Calculated properties

When SrBaO4 (C2) (on the lattice of SrCaO4) is calculated with DFT-HSE06, the calculated minimum direct energy gap is 4.325 eV.
When MgCd2WN4 (I-42m) is calculated with DFT-HSE06, the calculated minimum direct energy gap is 3.278 eV.
We ran DFT-HSE06 on MgZnO₂ (Pmmn) and found that its calculated minimum direct energy gap is 4.745 eV. Measurements on MgZnO2 (alloy, P63mc) find a band gap of 4.5 eV (film).
We ran DFT-PBEsol on CdZnTe₂ (R3m) (-2% isotropic strain within the (0001) plane) and found that its calculated minimum direct energy gap is 0.726 eV.